DFT results

crystal & symmetry & case & observed & method & result \\
\hline
Pt$_2$Sn$_2$TaSe$_{10}$ & P-3m1, trigonal & +1.6% uniaxial deformation along [1-100] & - & HSE06+D3(BJ) & theoretical E$_g$ 0.00 eV \\
RaB$_2$SnO$_6$ & R-3, rhombohedral & neutral tin-site vacancy, 40-site supercell & - & r²SCAN+SOC & net μ$_{spin}$ per cell 3.975 μB; largest local magnetic moment (spin contribution) 0.436 μB; max. abs. orbital moment on a single atom 0.012 μB \\
Cu$_4$Tl$_3$NaTe$_2$O$_{12}$ & C2/m, monoclinic & at T = 300 K & - & r2SCAN & wavenumber below which vibrational modes carry 50% of the heat current 144 cm⁻¹; wavenumber below which vibrational modes carry 90% of the heat current 390 cm⁻¹ \\
AlGaCa$_2$O$_5$ & Ima2, orthorhombic & - & - & r2SCAN & C11 241 GPa; C12 143 GPa; C13 108 GPa; C22 248 GPa; C23 52.5 GPa; C33 264 GPa \\
RhGdP & I4$_1$md, tetragonal & - & - & r2SCAN & net spin moment 2.37 Bohr magnetons per atom \\
CaCN$_2$ & R-3m, rhombohedral & - & - & HSE06 & theoretical E$_g$ 4.82 eV \\
Bi4Se3S3 & Pmc21 & - & - & r2SCAN & r2SCAN band gap without spin-orbit coupling 1.41 eV \\
Ga2GeBr6Cl2 & P-3 & - & - & r²SCAN+rVV10 shifted to the HSE06 gap & ordinary index n$_o$ at 589 nm (E ⊥ c) 2.07; refractive index at 589 nm for light polarized along c 2.03 \\
Rh$_9$MnV$_2$ & P4/mmm, tetragonal & - & - & r2SCAN & average atomic basin volume of vanadium from Bader analysis 9.0 Å^3; average atomic basin volume of manganese from Bader analysis 10.1 Å^3; average atomic basin volume of rhodium from Bader analysis 14.9 Å^3 \\
NiCo$_2$FeSe$_6$ & R3, rhombohedral & manganese at the cobalt position (site 2 of 2), 1/6 substitution & - & SevenNet-0 (machine-learned potential) & substitution energy E$_{sub}$ -0.11 eV \\
Al$_2$MgTe$_4$ & I-4, tetragonal & - & - & r²SCAN+rVV10 & volume per atom 32.2 Å3/atom \\
MgSiO3 post-perovskite & Cmcm & +1% uniaxial strain along [010] & unstrained MgSiO3 (Pbca): electronic permittivity 2.69 (along b, 60 K, polarised infrared reflectance); unstrained MgSiO3 (enstatite): refractive index 1.65 (approximate average index) & r2SCAN & wavenumber of the lowest-lying optical phonon at the Brillouin zone centre (negative if imaginary) 198.1 cm⁻¹; average high-frequency dielectric constant 3.186; directionally averaged long-wavelength refractive index 1.785 \\